Calculated properties

crystal, space group, system, observed, method, result
Ca2La2Cu4O9, "C2/m, monoclinic", -, -, "a learned potential, harmonic, at constant volume, on a structure that the potential relaxed and DFT didn't", "lattice specific heat Cv at 298 K (harmonic phonons, ML potential) 350 J/(mol K)"
NaInTe, Cmcm, -, -, "r2SCAN+rVV10, harmonic", "vibrational contribution to the entropy at 298 K using the r²SCAN functional 138.3 J/(mol K); lowest wavenumber of the cell-doubling phonons calculated with r2SCAN (negative if imaginary) 18 1/cm; highest zone-centre mode frequency from r²SCAN, neglecting LO–TO splitting 203 1/cm; average phonon frequency (r2SCAN) 103 1/cm; zero-point energy EZP from r2SCAN phonons 19.1 meV per atom; r2SCAN first phonon gap ω_top/ω_bottom (no gap = 1) 1"
SiC, "P3m1, trigonal", -, "SiC (4H, P63mc): linear thermal expansion coefficient = 4.16 10⁻⁶/K (along c); SiC (hexagonal, P63mc): linear thermal expansion coefficient = 4.5 10⁻⁶/K (in the basal plane, average over temperature); SiC (phase not stated): linear thermal expansion coefficient = 4.3 10⁻⁶/K (engineering ceramic), Grüneisen parameter = 0.76 (high-temperature value, thermal expansion), heat capacity = 28 J/(mol K) (ceramic, 298 K, sintered)", GGA-PBEsol, lowest zone-center optical phonon frequency (negative if imaginary) 163.2 1/cm; αV/3 (300 K) 2.376 ppm/K; linear thermal expansion coefficient perpendicular to the c axis at 300 K 2.395 ppm/K; c-axis coefficient of thermal expansion (CTE) at 300 K 2.337 ppm/K; Gruneisen gamma at 300 K 0.723; molar heat capacity at constant pressure and 300 K 27.26 J/(mol K)
ScVO4, "Cmcm, orthorhombic", -, -, "PBEsol, quasi-harmonic to first order, at constant pressure, with the electrons' part, if any", isobaric heat capacity Cp at 300 K (PBEsol) 110.4 J/(mol K)
Heusler MgNi2In, -, -, -, PET-OMAD-S (machine-learned potential), lowest zone-center optical phonon frequency (negative if imaginary) 132.7 1/cm; αV/3 (300 K) 15.81 ppm/K; Gruneisen gamma at 300 K 1.986; molar heat capacity at constant pressure and 300 K 96.00 J/(mol K); S at 298.15 K 131.68 J/(mol K)
GeSi3, "R3m, rhombohedral", -, -, GGA-PBEsol, lowest zone-center optical phonon frequency (negative if imaginary) 90.44 1/cm; αV/3 (300 K) 3.586 ppm/K; linear thermal expansion coefficient perpendicular to the c axis at 300 K 3.465 ppm/K; c-axis coefficient of thermal expansion (CTE) at 300 K 3.830 ppm/K; Gruneisen gamma at 300 K 0.563; molar heat capacity at constant pressure and 300 K 83.32 J/(mol K)
AgCdI3, "Cc, monoclinic", element: Ag, -, "r2SCAN, harmonic", r2SCAN first phonon gap ω_top/ω_bottom (no gap = 1) 1.46; zero-point energy EZP from r2SCAN phonons 14.2 meV per atom; vibrational contribution to the entropy at 298 K using the r²SCAN functional 278.5 J/(mol K); Ag phonon band center from r2SCAN 63 1/cm; ⟨F⟩_Ag (r²SCAN) 35 N/m; one-dimensional root-mean-square displacement of silver at 0 K from r2SCAN 0.0627 Å
K2FeO3, "P21/c, monoclinic", element: K, -, "a learned potential, harmonic, at constant volume, on a structure that the potential relaxed and DFT didn't", "lattice specific heat Cv at 298 K (harmonic phonons, ML potential) 123.6 J/(mol K)"
Ni2Mn3O8, "C2/m, monoclinic", -, -, "PET-OMat, harmonic (on a structure that the potential relaxed and DFT didn't)", "edge ratio ν_high/ν_low of the lowest-lying vibrational band gap predicted by an ML potential (1 for a gapless spectrum) 1; zero-point vibrational energy (ZPVE) from a machine-learning interatomic potential 73.1 meV per atom; vibrational entropy at 298 K from a machine-learning potential 203 J/(mol K); lattice specific heat Cv at 298 K (harmonic phonons, ML potential) 238 J/(mol K)"
TiNi4P2, "P42/mnm, tetragonal", "double counting: fixed, kelvin: 600", -, PBEsol+DMFT at 600 K with a fixed double counting, "spectral weight on magnetic ions normalised to the total at the poorer edge of the DMFT energy gap, assigned 0 if there is no gap or a broad band sets it 0.0 %; electronic heat capacity coefficient by DMFT 23.8 mJ/(mol K²)"
BaHgAsH, "P3m1, trigonal", -, -, "r2SCAN, harmonic", "vibrational contribution to the entropy at 298 K using the r²SCAN functional 147.6 J/(mol K); lowest wavenumber of the cell-doubling phonons calculated with r2SCAN (negative if imaginary) 35 1/cm; highest zone-centre mode frequency from r²SCAN, neglecting LO–TO splitting 965 1/cm; average phonon frequency (r2SCAN) 278 1/cm; zero-point energy EZP from r2SCAN phonons 51.7 meV per atom; r2SCAN most negative phonon frequency (0 if no imaginary modes) 0 1/cm"
rhombohedral Sb, R-3m, -, "linear thermal expansion coefficient = 11 10⁻⁶/K (rhombohedral, 298 K), Grüneisen parameter = 0.86, heat capacity = 25 J/(mol K) (273 to 373 K), standard entropy = 45.69 J/(mol K) (metal, 298 K)", PET-OMAD-S (machine-learned potential), lowest zone-center optical phonon frequency (negative if imaginary) 92.06 1/cm; αV/3 (300 K) 10.80 ppm/K; Gruneisen gamma at 300 K 0.885; molar heat capacity at constant pressure and 300 K 24.62 J/(mol K); S at 298.15 K 45.14 J/(mol K)
rock-salt InN, "Fm-3m, cubic", -, "InN (P63mc): linear thermal expansion coefficient = 3.83 10⁻⁶/K, standard entropy = 10.4 cal/(mol K) (298.15 K); InN (wurtzite, P63mc): heat capacity = 41.2 J/(mol K) (300 K)", GGA-PBEsol, αV/3 (300 K) 11.24 ppm/K; Gruneisen gamma at 300 K 2.149; molar heat capacity at constant pressure and 300 K 43.46 J/(mol K); S at 298.15 K 48.22 J/(mol K)
Sr2Sb2O2S3, "C2, monoclinic", -, -, "a learned potential, harmonic, at constant volume, on a structure that the potential relaxed and DFT didn't", "lattice specific heat Cv at 298 K (harmonic phonons, ML potential) 200.7 J/(mol K)"
Na2CuAu3, "R-3m, rhombohedral", -, -, "PET-OMAD, harmonic, on a structure that the potential relaxed and DFT didn't", edge ratio ν_high/ν_low of the lowest-lying vibrational band gap predicted by an ML potential (1 for a gapless spectrum) 1.06; zero-point vibrational energy (ZPVE) from a machine-learning interatomic potential 22.7 meV per atom; vibrational entropy at 298 K from a machine-learning potential 247.2 J/(mol K)
rhombohedral Al4C3, -, at p = 10 GPa, Al4C3 (R-3m) at ambient pressure: heat capacity = 27.91 cal/(mol K) (298 K), PET-OMAD-S (machine-learned potential), lowest zone-center optical phonon frequency (negative if imaginary) 155.6 1/cm; αV/3 (300 K) 4.446 ppm/K; linear thermal expansion coefficient perpendicular to the c axis at 300 K 4.246 ppm/K; c-axis coefficient of thermal expansion (CTE) at 300 K 4.845 ppm/K; Gruneisen gamma at 300 K 1.082; molar heat capacity at constant pressure and 300 K 112.70 J/(mol K)
defect chalcopyrite CdGa2Se4, -, -, "linear thermal expansion coefficient = 4.9 10⁻⁶/K (along c, 300 to 873 K)", GGA-PBEsol, lowest zone-center optical phonon frequency (negative if imaginary) 63.58 1/cm; αV/3 (300 K) 8.843 ppm/K; Gruneisen gamma at 300 K 0.624; molar heat capacity at constant pressure and 300 K 166.67 J/(mol K); S at 298.15 K 266.70 J/(mol K)
hcp Li, "P63/mmc, hexagonal", -, "Li (Im-3m): linear thermal expansion coefficient = 46 10⁻⁶/K (298 K), linear thermal expansion coefficient = 45 10⁻⁶/K (298 K), Grüneisen parameter = 0.878 (295 K, measured P-V-T equation of state), standard entropy = 29.1 J/(mol K) (298.15 K, evaluated compilation); Li (bcc (A2), Im-3m): heat capacity = 23.64 J/(mol K) (298 K)", GGA-PBEsol, αV/3 (300 K) 34.25 ppm/K; linear thermal expansion coefficient perpendicular to the c axis at 300 K 31.16 ppm/K; c-axis coefficient of thermal expansion (CTE) at 300 K 40.45 ppm/K; Gruneisen gamma at 300 K 0.748; molar heat capacity at constant pressure and 300 K 23.40 J/(mol K); S at 298.15 K 26.73 J/(mol K)
SrAg4Cd2, "I4/mmm, tetragonal", -, -, "r2SCAN, quasi-harmonic to first order, at constant pressure, with the electrons' part, if any", constant-pressure heat capacity Cp at 300 K computed with the r2SCAN functional 181.3 J/(mol K)
Hf3Zr3IrAl2, P-62m, -, -, "r2SCAN, quasi-harmonic to first order, at constant pressure, with the electrons' part, if any", constant-pressure heat capacity Cp at 300 K computed with the r2SCAN functional 221.4 J/(mol K)
epsilon-ZrH2, I4/mmm, -, "standard entropy = 35 J/(mol K) (single crystal, 298 K), heat capacity = 30.99 J/(mol K) (298.15 K, evaluated compilation)", "PBEsol, harmonic", "ω_upper/ω_lower for the first phonon band gap (PBEsol, 1 if none) 3.96; PBEsol zero-point energy 157.9 meV per atom; PBEsol vibrational entropy S_vib at 298 K 33.9 J/(mol K); harmonic Cv(298 K) from PBEsol 28.8 J/(mol K)"
CsCl-type MgHg, -, -, -, GGA-PBEsol, αV/3 (300 K) 25.34 ppm/K; Gruneisen gamma at 300 K 2.148; molar heat capacity at constant pressure and 300 K 51.02 J/(mol K); S at 298.15 K 90.98 J/(mol K)
ZnAl2O4 spinel, -, -, heat capacity = 124 J/(mol K) (spinel), "r2SCAN, quasi-harmonic to first order, at constant pressure, with the electrons' part, if any", constant-pressure heat capacity Cp at 300 K computed with the r2SCAN functional 119.7 J/(mol K)
Na2LiB3O6, "C2/c, monoclinic", element: Li, -, "a learned potential, harmonic, on a structure that the potential relaxed and DFT didn't", edge ratio ν_high/ν_low of the lowest-lying vibrational band gap predicted by an ML potential (1 for a gapless spectrum) 1.15; zero-point vibrational energy (ZPVE) from a machine-learning interatomic potential 101.7 meV per atom; vibrational entropy at 298 K from a machine-learning potential 199 J/(mol K); centroid of the Li partial VDOS from a machine-learned force field (MLFF) 297 1/cm; rms displacement of Li along one axis at 298 K from a machine-learned potential 0.157 Å